First-principles data

Pb2Zn2SeTe3 in P-4m2, on the lattice of Cd2Zn2SeTe3; HSE; calculated smallest valence-to-conduction band gap at the same k-point: 1.138 eV; median of the energy distribution of optical transitions: 4.305 eV
ZrRhBi in F-43m, +2% biaxial strain in the (001) plane; SCAN; calculated smallest valence-to-conduction band gap at the same k-point: 1.146 eV
rhombohedral NaLuSe2 (sodium lutetium selenide) in R-3m, (11-20) face, 8.0 Å film; DFT-LDA; calculated smallest valence-to-conduction band gap at the same k-point: 2.018 eV
monoclinic Br2 Cl1 I3 Rb2 Zr1 in Cm, +3% uniaxial strain along [001]; HSE; calculated smallest valence-to-conduction band gap at the same k-point: 2.989 eV
O1-nickel dioxide, +1.6% uniaxial strain along [1-100], other dimensions held; mBJ; calculated smallest valence-to-conduction band gap at the same k-point: 2.466 eV
triclinic N1 O1 S2 in P-1, at 8 GPa; HSE06+D3(BJ); calculated smallest valence-to-conduction band gap at the same k-point: 2.886 eV
In2Al2Ga2Te5Se in Cm, +4.5% uniaxial strain along [010]; GLLB-SC; calculated smallest valence-to-conduction band gap at the same k-point: 1.263 eV
SiO2 in Ibam; rMGGAC; calculated smallest valence-to-conduction band gap at the same k-point: 7.063 eV; vs measured: SiO2 (P42/mnm): optical gap 8.75 eV (single crystal, 290 K, optical absorption threshold)
orthorhombic ordered In0.5Ga0.5P0.5Sb0.5 in Pmm2, +3% uniaxial strain along [100]; HSE; calculated smallest valence-to-conduction band gap at the same k-point: 0.627 eV; E(ε) − E(0): 6.284 meV atom⁻¹; uniaxial normal stress (compression negative): 2.442 GPa
rhombohedral Al1 As4 Ga5 P2 in R3, +1.2% uniaxial strain along [1-100]; HSE; calculated smallest valence-to-conduction band gap at the same k-point: 1.524 eV; E(ε) − E(0): 1.254 meV atom⁻¹; uniaxial normal stress (compression negative): 1.508 GPa
rhombohedral RbIrSe2 (rubidium iridium selenide) in R-3m, on the lattice of KIrSe2; RS-DDH; calculated smallest valence-to-conduction band gap at the same k-point: 1.874 eV
monoclinic As1 Ba1 O6 Sb1 Sr1 in Cm; r²SCAN; calculated smallest valence-to-conduction band gap at the same k-point: 2.174 eV
orthorhombic CdPbMg2O4 (cadmium lead magnesium oxide) in Pmm2; vdW-DF-cx; calculated smallest valence-to-conduction band gap at the same k-point: 1.524 eV
SiC in Imm2; PBE0; calculated smallest valence-to-conduction band gap at the same k-point: 3.267 eV; vs measured: SiC (3C, F-43m): smallest direct gap 6.0 eV (298 K)
hexagonal Cs2AgCuTe2 (cesium silver copper telluride) in P-6m2; HSE; calculated smallest valence-to-conduction band gap at the same k-point: 1.314 eV; direction-averaged hole mass mh (harmonic mean): 0.238 m0